* orthorhombic KTaO₃ in Pnma, #62: HSE06 calculated Eg 3.3 eV [measured: KTaO3 (Pm-3m): band gap 3.6 eV (powder, diffuse reflectance absorption spectroscopy)]
* orthorhombic Ni₂RuS₄ in Imma, #74: HSE06 calculated Eg 0.0 eV
* trigonal Ca₃Cu₂Zn₂P₄ in P3̄m1, #164: r2SCAN0 (remark: doubtful) calculated Eg 1.6 eV
* TiRuRhZn in P4mm: LDA calculated Eg 0.0 eV
* BaAgP₁₋ₓSbₓ (x = 0.5) in P6₃/mmc, #194, random mixed crystal: HSE06 calculated Eg 0.7 eV
* triclinic Li₂SrPaBr₈ in P1̄, #2: r2SCAN+rVV10 calculated Eg 1.2 eV
* Ti3SnN in Cmcm: r²SCAN calculated Eg 0.0 eV
* orthorhombic Ba₃SiN₃ in Cmce, #64: r2SCAN+rVV10 calculated Eg 0.0 eV
* PbBiO2F in P21/m, -1.5% uniaxial strain along [001]: HSE06 calculated Eg 3.3 eV
* rhombohedral LaScIn₂O₆ in R3̄, #148, uniaxially strained by -0.8% along [112̄0]: LDA calculated Eg 2.7 eV
* monoclinic Pd₅AgAu₁₂ in C2/m, #12: r²SCAN calculated Eg 0.0 eV
* TaW2Mo4 in Cm: HSE12s calculated Eg 0.0 eV